r²SCAN+U predicts that AgCoRuF₆ (space group P3̄1c) has a modulus of elasticity in shear of 14.7 GPa, a Young's modulus E of 40.6 GPa, a Poisson coefficient of 0.38, a density of 4.93 g/cm^3, an inverse volume compressibility of 49.9 GPa and an A^U of 0.77. DFT-LDA gives InTlBr6 (space group R-3) a G_VRH of 13.78 GPa, a Young's modulus (Voigt–Reuss–Hill average) of 37.03 GPa, an elastic constant C11 of 57.68 GPa, an elastic constant C12 of 32.69 GPa and an elastic constant C13 of 30.43 GPa. PBEsol+SOC predicts that SbRh₃ (space group Pm3̄m) (+1.2% biaxial strain in the (001) plane) has a mean atomic volume of 15.1 Å³/atom. GW (G0W0 from r²SCAN) gives P2Te2O9 (space group Cc) a calculated lowest direct bandgap of 6.03 eV, a spectral weight of the quasiparticle peak at the VBM of 0.79, a Z factor at the conduction band edge of 0.83, a calculated E_g^SOC of 5.89 eV and a calculated direct gap E_g,dir with spin-orbit coupling included of 5.91 eV. In experiments on P2Te2O9 (Cc), the band gap is 4.3 eV.